{"formula": "rock-salt ZnO", "case": "uniaxial strain ∥ [001]: +1.5%", "xc": "PET-OMat-S+D3(BJ) (machine-learned potential)", "volume [Å³ per atom]": 10, "lab value": "unstrained ZnO (P63mc): volume = 11.90 Å³/atom (298 K, diffraction)"}
{"formula": "ordered KSbSe0.5S1.5", "sg": "P1", "xc": "r2SCAN+rVV10", "volume [Å³ per atom]": 30}
{"formula": "Ag6ZnSn", "sg": "P-1", "xc": "r2SCAN", "volume [Å³ per atom]": 18}
{"formula": "V4MoRu3", "sg": "Pmmm", "xc": "r2SCAN", "volume [Å³ per atom]": 14}
{"formula": "Mg2Y6N", "sg": "Fm-3m", "case": "(001) plane strained biaxially by -2.4%", "xc": "r2SCAN", "volume [Å³ per atom]": 26}
{"formula": "Tl4In2Se5", "sg": "P31m", "xc": "HSE06+D3", "volume [Å³ per atom]": 30}
{"formula": "Sr5NbN5", "sg": "Pbcm", "xc": "r2SCAN", "volume [Å³ per atom]": 19, "lab value": "volume = 19.22 Å³/atom (diffraction)"}
{"formula": "ordered PbSn0.5Si0.5Sb2", "sg": "I-4", "case": "at a pressure of 1.5 GPa", "xc": "PET-MAD-S 1.6 (machine-learned potential)", "volume [Å³ per atom]": 27}